1. double perovskite Ca2MnReO6: r2SCAN+U Ca 3d contribution to N(EF) in states per eV per Ca atom 0.010, Mn 3d contribution to N(EF) in states per eV per Mn atom 0.022, Re 5d contribution to N(EF) in states per eV per Re atom 0.36, O 2p contribution to N(EF) in states per eV per O atom 0.037
2. Cr3N (P6322): DFT (PBEsol) lowest ω_opt(Γ) (< 0 if imaginary) 150.2 1/cm
3. Ba2PdZrO6 (Fm-3m): DFT (r2SCAN) energy above the ground-state hull 9 meV per atom, cohesive energy (E_coh) 5.71 eV per atom, density 6.87 g/cm3
4. ZnCrF6 (R-3): HISS cell volume per atom 12.8 Å³ per atom
5. C15H11IO4 (P-1): r2SCAN + SOC valence-band spin splitting 0.00 meV, linear-in-k valence-band spin-splitting parameter 0.00 eV Å, conduction-band spin splitting 0.00 meV, conduction band spin splitting parameter αc 0.00 eV Å
6. LaFeO3 (lanthanum iron oxide) (Imma): r2SCAN+U magnetization M 0.00 μB per atom [measured: LaFeO3 (orthorhombic perovskite, Pnma): saturation moment per atom 0.0088 μB (single crystal, in a saturating field, weak ferromagnetic moment of canted antiferromagnet)]
7. cristobalite-type BPO4 (I-4), Be on B's site: r2SCAN with HSE06 band edges (remark: further charges may be stable) (0/-) charge transition level above the VBM 2.50 eV, (0/-) charge transition level below the CBM 7.02 eV
8. MgZn7O8 (I-42m), N substituting for O (next to 4 Zn), 1 in 16: r2SCAN+D3(BJ) (remark: doubtful) total magnetic moment per cell 0.338 μB, max. atomic spin moment ms 0.160 μB
9. MgB2SeS3 (Cm), biaxially strained by +0.75% in the (100) plane: DFT (LDA) computed Eg 1.65 eV
10. C10H12BrNO2 (P2_1): r2SCAN+rVV10 shifted to the HSE06 gap long-wavelength index of refraction 1.73, ε∞ 2.99, n(589 nm) 1.77, long-wavelength refractive-index anisotropy 0.175, birefringence (λ = 589 nm) 0.197, Abbe value 28
11. La6SbSe3S2 (C2/m): r2SCAN+rVV10 bulk modulus K 74 GPa
12. C11H13BrO3 (C2): r2SCAN+rVV10 electric field gradient (EFG) Vzz at bromine nuclei 72.8 ×10²¹ V/m², quadrupole asymmetry parameter for bromine 0.09, Br NQCC (absolute value) 543 MHz, highest Br NQR frequency 272 MHz
13. Y2IrPtAl4 (Amm2): DFT (r2SCAN) ε″ (interband, 0.5 eV) 38, ε″ (interband, 0.75 eV) 30, ε″ (interband, 1 eV) 23, ε″ (interband, 1.25 eV) 19, ε″ (interband, 1.5 eV) 18, ε″ (interband, 2 eV) 20
14. GeH3Cl (Cmc21), at 4 GPa: rVV10 lowest ω_opt(Γ) (< 0 if imaginary) 62.71 1/cm
15. ordered chalcopyrite zinc tin diphosphide: evGW0 from r2SCAN minimum direct band gap (evGW0) 1.75 eV [measured: band gap 1.69 eV (295 K, band-to-band photoluminescence)]
16. T′-La2CuO4 (I4/mmm), -1.5% biaxial strain in the (100) plane: HISS lowest ω_opt(Γ) (< 0 if imaginary) 133.2 1/cm
17. Ta2MoCo9 (P4/mmm): DFT (r2SCAN) net magnetization 0.37 T, spin polarisation P(EF) -87 %
18. C16H32Cl2Ga2N2O2 (P-1): r2SCAN+rVV10 effective electron mass along a direction 2° from [010] 3.1 m_0
19. cubic RuAl (100)/orthorhombic SrHfO3 (010): r2SCAN+rVV10 with HSE06 band edges (remark: this method failed a lab check: a barrier's change between two metals on one substrate) n-SBH 2.84 eV, p-SBH 2.90 eV
20. FeBrCl2 (C2/c), (110) surface: r2SCAN+U+rVV10 surface ionisation energy 7.15 eV
21. C4H8Li2O8 (P-1), electron transport: r2SCAN + SOC (remark: The electrons are so heavy that they may hop rather than move in bands, which the calculation assumes) S (900 K, doping 1e+18 cm⁻³) -746 μV K⁻¹, S (900 K, doping 1e+19 cm⁻³) -547 μV K⁻¹, S (900 K, doping 1e+20 cm⁻³) -348 μV K⁻¹, S (900 K, doping 1e+21 cm⁻³) -143 μV K⁻¹
22. SrCaP2 (P-62m): HSE06 + SOC conductivity-to-relaxation-time ratio (undoped, a direction, 600 K) 5.5e-05 ×10¹⁸ per Ω m s, conductivity-to-relaxation-time ratio (undoped, a direction, 900 K) 0.0044 ×10¹⁸ per Ω m s, intrinsic c-axis conductivity normalised by the relaxation time τ at 600 K 0.00025 ×10¹⁸ per Ω m s, intrinsic c-axis conductivity normalised by the relaxation time τ at 900 K 0.020 ×10¹⁸ per Ω m s
23. La2InSbTe6 (Cm): DFT (LDA) (remark: doubtful: the gap is so narrow that the bands may be inverted) hole effective mass mh* harmonically averaged over directions 0.321 m_0
24. SrRuGe (P4/nmm): r2SCAN+rVV10 11 component of the elastic stiffness tensor in Voigt notation 152 GPa, 12 component of the elastic stiffness tensor in Voigt notation 45.2 GPa, 13 component of the elastic stiffness tensor in Voigt notation 30.3 GPa, 33 component of the elastic stiffness tensor in Voigt notation 46.0 GPa, 44 component of the elastic stiffness tensor in Voigt notation 26.6 GPa, 66 component of the elastic stiffness tensor in Voigt notation 68.4 GPa
25. Ag3Bi3MnSe8 (R-3m): r2SCAN+rVV10 electric field gradient (EFG) Vzz at silver nuclei -0.95 ×10²¹ V/m², quadrupole asymmetry parameter for silver 0.36, electric field gradient (EFG) Vzz at bismuth nuclei 3.36 ×10²¹ V/m², quadrupole asymmetry parameter for bismuth 0.06, Bi NQCC (absolute value) 34.3 MHz, highest Bi NQR frequency 5.71 MHz
26. Hf4ZrPd (P4/mmm): DFT (r2SCAN) electron count per formula unit in the interstitial region 0.32
27. C12H12O2 (P21/c): r2SCAN+rVV10 shifted to the HSE06 gap photon energy hν at the 1 per micron onset of direct absorption 3.50 eV, computed excess of the optical onset over the energy gap 0.05 eV, photon energy hν at the 10 per micron onset of direct absorption 3.63 eV, direct-transition absorption coefficient α(589 nm) 0.00 per μm, theoretical maximum power conversion efficiency of a 0.5 μm thick solar cell from direct absorption 1.2 %
28. Lu2O2Se (lutetium oxyselenide) (P6_3/mmc): r2SCAN shifted to the HSE06 gap photon energy hν at the 1 per micron onset of direct absorption 3.97 eV, computed excess of the optical onset over the energy gap 0.99 eV, photon energy hν at the 10 per micron onset of direct absorption 4.95 eV, direct-transition absorption coefficient α(589 nm) 0.00 per μm, theoretical maximum power conversion efficiency of a 0.5 μm thick solar cell from direct absorption 0.4 %
29. Rh2O3(II)-type gallium sesquioxide, Er_Ga center, in the growth limit that most favours this defect: r2SCAN with HSE06 band edges (remark: further charges may be stable) ΔHf (EF = E_VBM + Eg/2) 1.73 eV
30. rhombohedral Ga2O3 (0001)/orthorhombic GeS (100) interface: r2SCAN+rVV10 with HSE06 band edges barrier height for holes going from Ga2O3 to GeS -2.52 eV, barrier height for electrons going from GeS to Ga2O3 0.42 eV
31. ZrNiIr (P6_3/mmc): DFT (r2SCAN) bulk resistivity times mean free path along the axis where the product is largest 14.0 ×10⁻¹⁶ Ω m²
32. LiMn4O8 (P2_12_12_1): r2SCAN+U largest on-site spin moment (sphere-integrated) 3.36 μB, avg. spin splitting (VBM − 1 eV to VBM) 0.013 eV, average spin splitting in the lowest 1 eV of unoccupied states 0.011 eV